DFT results

compound & symmetry & case & theory & remark & result & experimental value \\
\hline
La₅P₄Se(001) surface & No. 71 & half a layer of LaSe termination above P & r2SCAN+rVV10 & - & surface energy 1.05 J m⁻² & - \\
Ti2IrPd5 & Pbam & - & r²SCAN & - & calculated SOC-corrected band gap 0.00 eV & - \\
γ-N₄Si₃ & No. 227 & - & HSE & - & calculated lowest direct band-gap energy E_dir 4.844 eV; optical transition energy (median) 12.20 eV & band gap = 4.85 eV (powder, soft X-ray emission and absorption) \\
FeNi₂O₆Sb & No. 146 & transition: Curie & HSE06 fit to orders, Monte Carlo & - & TC from Jij fitted to HSE06 energies of spin configurations 166 K & - \\
CaY2Ni9 & R-3m & - & r²SCAN & - & orbital-resolved DOS at EF for Ca 3d (eV⁻¹ per Ca atom) 0.20; orbital-resolved DOS at EF for Y 4d (eV⁻¹ per Y atom) 0.34; orbital-resolved DOS at EF for Ni 3d (eV⁻¹ per Ni atom) 0.66 & - \\
BNi₃ & No. 11 & - & r²SCAN & - & ρλ product along the least favorable axis 11.8 ×10⁻¹⁶ Ω m² & - \\
Ge₂LaV₂ & No. 139 & - & r2SCAN + SOC & - & magnetocrystalline anisotropy constant 0.20 MJ/m³; magneto-crystalline anisotropy energy E_MCA 0.060 meV per magnetic atom & - \\
CdGeN2 & I-42d & C on N's site, in equilibrium with the phases into which the crystal would decompose & r2SCAN with HSE06 band edges & - & E_f(q = +3, EF = E_VBM) 2.46 eV; E_f(q = +2, EF = E_VBM) 2.61 eV; E_f(q = 0, EF = E_VBM) 3.12 eV; E_f(q = -1, EF = E_VBM) 4.60 eV & - \\
P42/m PdS(110) on Cmcm InBr(110) & - & - & r2SCAN+rVV10 with HSE06 band edges & - & valence band offset ΔEv (positive if lower in InBr) -0.90 eV; conduction band offset ΔEc (positive if lower in InBr) -1.32 eV & - \\
CrNi14Zn & P4/mmm & - & r²SCAN & - & m(Cr) -2.59 μB & - \\
Mg(0001)–1L-WSSe (S side down) interface & - & - & r2SCAN+rVV10 with HSE06 band edges & this method failed a lab check: a barrier's change between two contacts, against spectra & Schottky barrier height for electrons 0.339 eV; Schottky barrier height for holes 1.59 eV & - \\
Mo₆Nb₅Ti & No. 71 & - & OFR2 & - & density of electronic states g(E) within roughly 0.4 eV on either side of the Fermi level 0.900 states/eV per atom & - \\
alpha-AuF₆O₂ & - & - & r2SCAN+rVV10 & - & energy above the convex hull 5 meV/atom; E_coh per atom 2.44 eV atom⁻¹; mass per unit volume 5.03 g/cm3; energy of formation including the spin-orbit interaction -0.823 eV atom⁻¹ & - \\
CaK₂SnTe₄ & No. 121 & - & r2SCAN + SOC & - & split-off energy Δso 0.47 eV; SOC-induced valence-band spin splitting 15 meV; conduction-band spin splitting Δc 0.00 meV & - \\
Ge₃Ir₂Sr₃ & No. 63 & - & r²SCAN & - & orbital-resolved DOS at EF for Sr 4d (eV⁻¹ per Sr atom) 0.33; orbital-resolved DOS at EF for Ir 5d (eV⁻¹ per Ir atom) 0.53; orbital-resolved DOS at EF for Ge 4s (eV⁻¹ per Ge atom) 0.029; orbital-resolved DOS at EF for Ge 4p (eV⁻¹ per Ge atom) 0.49 & - \\
alpha-quartz GeO2 & P3121 & O 1s core level, reference: IrO2, in space group 136 & r²SCAN & - & binding energy below the valence band edge 528.69 eV; binding energy shift ΔEB -1.31 eV; core-level binding energy shift due to initial-state effects -3.69 eV; final-state part of the XPS binding energy shift 2.38 eV & - \\
C₁₃H₁₆N₂O₃ & No. 2 & - & r2SCAN+rVV10 & - & first-order pressure coefficient of the electronic gap -88.7 meV/GPa; calculated bandgap volume deformation potential αV 1.30 eV; calculated direct-gap volume deformation potential aV 0.90 eV; K 14.6 GPa & - \\
Cl₆NiRbTl & No. 149 & - & r2SCAN+U+rVV10 & - & electron effective mass mn* (density of states) 0.87 m_0; electron effective density of states (Nc) at 300 K 2e+19 cm⁻³; energy separation to the next conduction band of the same spin 0.87 eV; spin splitting between the conduction band edges 0.04 eV; hole effective mass mh* 7.8 m_0; hole density-of-states effective mass 7.9 m_0 & - \\
NiZnGa4 & I4/mcm & - & r²SCAN & - & spectral reflectance R(λ) at 450 nm 69 %; spectral reflectance R(λ) at 550 nm 65 %; spectral reflectance R(λ) at 633 nm 66 %; spectral reflectance R(λ) at 650 nm 67 % & - \\
NiAuBi2 & P-3m1 & - & r²SCAN & - & Im ε_inter at ħω = 0.5 eV 66; Im ε_inter at ħω = 0.75 eV 62; Im ε_inter at ħω = 1 eV 66; Im ε_inter at ħω = 1.25 eV 49; Im ε_inter at ħω = 1.5 eV 31; Im ε_inter at ħω = 2 eV 25 & - \\
CMn₃ & No. 62 & - & r²SCAN & - & stiffness coefficient c44 39.3 GPa; stiffness coefficient c55 119 GPa; stiffness coefficient c66 107 GPa & - \\
Nb₃Te(100)/ZnP₂(001) & - & - & r2SCAN+rVV10 & this method failed a lab check: work of separation & interfacial work of separation 2.60 J m⁻² & - \\
AlAsPTl & No. 8 & on the lattice of InAlPAs & r²SCAN & - & mean nearest-neighbour (NN) spacing 2.425 Å; ⟨dNN⟩ (Tl site, 4-fold coordination) 2.615 Å & - \\
La₅OSn₃ & No. 193 & - & r²SCAN & - & stiffness coefficient c11 118 GPa; stiffness coefficient c12 39.2 GPa; stiffness coefficient c13 39.0 GPa; stiffness coefficient c33 86.9 GPa; stiffness coefficient c44 33.7 GPa & - \\
Br₈Fe₂KLi & No. 147 & - & r2SCAN+U+rVV10 & - & max. atomic-sphere spin moment ms 3.88 μB & - \\
MoNbSeTe₃ & No. 187 & - & LDA & doubtful: it includes the strain energy of another functional's geometry & ΔEf -0.47 eV atom⁻¹ & - \\
LiO₃Ta & No. 99 & - & r²SCAN & has imaginary modes; without LO-TO splitting & highest Γ-point phonon frequency 717 cm-1 & - \\
AlGa₂ & No. 12 & - & r²SCAN & - & orbital-resolved DOS at EF for Ga 4s (eV⁻¹ per Ga atom) 0.079; orbital-resolved DOS at EF for Ga 4p (eV⁻¹ per Ga atom) 0.26; orbital-resolved DOS at EF for Al 3p (eV⁻¹ per Al atom) 0.17 & - \\
CuIn₂PS₂ & No. 119 & substitutional nitrogen on the sulfur site (N_S) & DD-RSH-CAM & further charges may be stable & (−1/0) acceptor level above the valence band 1.30 eV; (−1/0) acceptor level below the conduction band 0.06 eV & - \\
TlCu2SnCl8 & P-1 & - & r2SCAN+rVV10 & - & ΔEf -1.02 eV atom⁻¹ & - \\
FeNi₄PdPt₂ & No. 115 & at 12 GPa & mBEEF & - & net spin moment 0.91 Bohr magnetons per atom & - \\
Al₄Pt₃TiY₂ & No. 115 & - & r²SCAN & - & real dielectric function ε1(633 nm) -5.5; optical dielectric constant (imaginary part, 633 nm) 17 & - \\